Computed values

Measurements on unstrained MgTe (β, wurtzite, P63mc) find a band gap of 3.49 eV (direct). At the HSE level, wurtzite MgTe [P63mc] (+5.4% shear strain between [1-100] and [11-20]) shows a computed lowest direct bandgap of 3.177 eV, a hole effective mass m_h* harmonically averaged over directions of 0.538 mₑ, an E_strain of 3.949 meV atom⁻¹ and a τ_shear of 0.697 GPa.

At the LDA level, monoclinic C6Cl2N2S4 [P2_1/c] (+2.4% biaxial strain in the (001) plane, other dimensions held) shows a computed lowest direct bandgap of 0.995 eV.

According to AK13, monoclinic SrTiV2O8 [C2/m] has a computed lowest direct bandgap of 2.805 eV.

Experiment gives BeO (wurtzite, P63mc) at ambient pressure a band gap of 10.6 eV. At the WC level, BeO [F-43m] (at 4 GPa) shows a computed lowest direct bandgap of 7.667 eV.

At the HSE06+D3 level, triclinic C16H8N2 [P-1] (at 1 GPa) shows a computed lowest direct bandgap of 2.133 eV and a hole effective mass m_h* harmonically averaged over directions of 2.497 mₑ.

According to GW (G0W0 from PBEsol), Ag2HgSiS4 [Pmn21] has a computed lowest direct bandgap of 1.349 eV and an optical transition energy (median) of 6.107 eV.

According to HSE, cubic LiHfIrGe [F-43m] has a computed lowest direct bandgap of 2.364 eV.

At the PBEsol+D3(BJ)+U+SOC level, trigonal Be5CdTe6 [P31m] shows a computed lowest direct bandgap of 1.959 eV.

At the HISS level, MgCd3S2Se2 [R3m] (at 4.5 GPa) shows a computed lowest direct bandgap of 2.339 eV.

According to DD-PBE0, rhombohedral LiCuHfBr6 [R3] has a computed lowest direct bandgap of 4.200 eV.

According to HSEsol, rhombohedral Na2PtI6 [R-3] (+1.5% uniaxial strain along [11-20]) has a computed lowest direct bandgap of 1.983 eV.

According to HSE, monoclinic CsAlS2 [C2/c] (-1.5% uniaxial strain along [010]) has a computed lowest direct bandgap of 4.546 eV, an E_strain of 0.435 meV atom⁻¹ and a uniaxial stress (tension positive) of -0.267 GPa.